formula	space group	case	observed	theory	calculated min. direct gap [eV]
PbSnTe2	R-3m, No. 166	-	-	hybrid DFT (HSE06)	0.687
CsLaS2	R-3m, No. 166	(11-20) in-plane biaxial strain of +1.6%	-	DFT (r2SCAN)	3.027
SrNb2O6	P-31m	-	SrNb2O6 (P21/c): band gap = 4.18 eV (powder, UV-vis diffuse reflectance absorption edge)	DD-r2SCANH	6.298
K4NiSb2S8	P-1, No. 2	-	-	DFT (LDA)	0.812
CaO2	Immm, No. 71	(100) in-plane biaxial strain of -2.25%	-	hybrid DFT (HSE06)	4.700
TiAuGa	F-43m	on the lattice of HfAuGa	-	DFT (r2SCAN)	1.016
thortveitite-type In2Si2O7	-	-2.4% uniaxial deformation along [010], cell otherwise fixed	-	evGW0@r2SCAN	5.920